When ordered ZnSiAs1.5P0.5 (space group Fmm2, #42) (temperature: 300, doping: 18) is calculated with r2SCAN meta-GGA, the electron conductivity effective mass at n = 10¹⁸ cm⁻³ and 300 K is 0.20 m_e, the Fermi surface complexity factor at an electron concentration of 10¹⁸ cm⁻³ and 300 K is 1.8, the best-axis power factor S²σ at optimal electron doping at 300 K for a relaxation time of 10 fs is 22.7 μW/(cm K²), the conductivity effective mass m_c* at a hole concentration of 10¹⁸ cm⁻³ and 300 K is 0.29 m_e, the Fermi surface complexity factor at a hole concentration of 10¹⁸ cm⁻³ and 300 K is 2.5 and the maximum p-type power factor along the best axis at 300 K (τ = 10 fs) is 12.4 μW/(cm K²). When FeCr4S8 (space group F-43m) is calculated with r2SCAN meta-GGA, the net magnetic moment μ is 0.48 Bohr magnetons per atom. We ran r2SCAN meta-GGA on SrGeN2 (space group Pna2_1, #33) and found that its enthalpy of formation is -0.69 eV/atom. In the lab, TiN (Fm-3m) shows a volume of 9.51 Å³/atom (diffraction). When titanium nitride is calculated with DFT (PBE), the average volume per atom is 9.6 A^3/atom. In experiments on CdS (F-43m), the highest zone-centre phonon is 246 cm⁻¹ (film, 4.1 nm, 100 K, in situ resonant Raman). We ran DFT (PBEsol) on zinc-blende CdS (space group F-43m) (+2.4% uniaxial strain along [111]) (remark: without LO-TO splitting) and found that its top zone-centre optical mode is 230 1/cm. Measurements on YTaO4 (C2/c) find an optical gap of 5.0 eV (single crystal, absorption edge from Tauc plots of polarized transmittance). When M-yttrium tantalate (space group C2/c, #15) is calculated with HSE06 hybrid DFT, the calculated E_g is 5.75 eV. Experimentally, YbCl2 (Pbca) has a volume of 25.61 Å³/atom (diffraction). We ran r2SCAN+rVV10 on ytterbium(II) chloride (space group Pnnm, #58) and found that its average volume per atom is 27.0 A^3/atom. We ran r2SCAN meta-GGA on BaIn3Sn (space group I4mm, #107) and found that its average volume per atom is 31.2 A^3/atom. We ran r2SCAN meta-GGA on TbPd4Au3 (space group I4/mmm, #139) and found that its density is 14.37 g/cc, its signed distance to the hull of all other phases (positive above) is 20 meV/atom and its D(E_F) is 0.35 per eV per atom. We ran VASP (PBEsol with hybrid band edges) on niobium-doped WS2 with a dopant concentration of 10^20.7 cm⁻³, grown at 700 °C and anion share 0.7 (remark: in holes, at the solubility limit) and found that its log10 of the doping limit per cubic centimeter is 19.49. When CsTlO2 (space group R-3m) is calculated with r2SCAN meta-GGA, the average volume per atom is 18.4 A^3/atom. We ran r2SCAN+rVV10 on Ca5Hf2Ta2N8 (space group P-3m1, #164) and found that its flat-surface solar absorptance is 60 %, its Q_LSP (−ε′/ε″) at 633 nm is 0.00, its reflectivity at 633 nm is 15 %, its luminous transmittance in daylight (10 nm film) is 73 %, its polarization-dependent reflectance difference (633 nm) is 7 points and its plasma frequency anisotropy ω_p,mid/ω_p,max along the principal axes is 1. When RhTeCl (space group Pmmn, #59) is calculated with r2SCAN with spin-orbit coupling, the E_inv (r2SCAN, negative for inverted bands) is 0.24 eV. We ran r2SCAN meta-GGA on LiPt2Cu (space group P2/m) and found that its density is 14.10 g/cc, its signed distance to the hull of all other phases (positive above) is 7 meV/atom, its crystal binding energy relative to isolated atoms is 4.64 eV/atom and its D(E_F) is 0.33 per eV per atom. When CuVCl4 (space group I-4) is calculated with DFT (PBE), the density is 2.42 g/cc, the signed distance to the hull of all other phases (positive above) is 48 meV/atom and the crystal binding energy relative to isolated atoms is 3.41 eV/atom. We ran r2SCAN+rVV10 on LiLaCdSb2 (space group Cmc2_1, #36) and found that its net magnetic moment μ is 0.00 Bohr magnetons per atom. When As2O3 (senarmontite type, Fd-3m) is measured, the static permittivity is 3.3. When claudetite II (As2O3) (space group P21/c) is calculated with HSE06+D3, the static dielectric constant κ is 7.0. We ran r2SCAN meta-GGA on Ru3Cu (space group P-6m2, #187) and found that its enthalpy of formation is 0.12 eV/atom. When Co3PdF12 (space group P-1, #2) is calculated with r2SCAN+U, the calculated E_g is 0.80 eV. When Ba2(OH)4·3H2O (space group Pm, #6) is calculated with HSE06 hybrid DFT, the calculated smallest direct band-gap energy E_g,dir is 6.25 eV. We ran r2SCAN meta-GGA on Na4V2(PO4)3 (space group R-3c, #167) and found that its average volume per atom is 11.7 A^3/atom. When Cu3Au-type PdAu3 is calculated with DFT (PBEsol), the average volume per atom is 16.3 A^3/atom. We ran r2SCAN meta-GGA on LiTiN3 (space group C2/m, #12) and found that its enthalpy of formation is -1.01 eV/atom. We ran PBE+D3 on PbSi4C5 (space group R3m, #160) (+1.2% biaxial strain in the (0001) plane) and found that its m_h* (harmonic average over directions) is 0.634 m_e, its strain energy is 4.974 meV/atom and its average in-plane stress (tensile positive) is 5.508 GPa.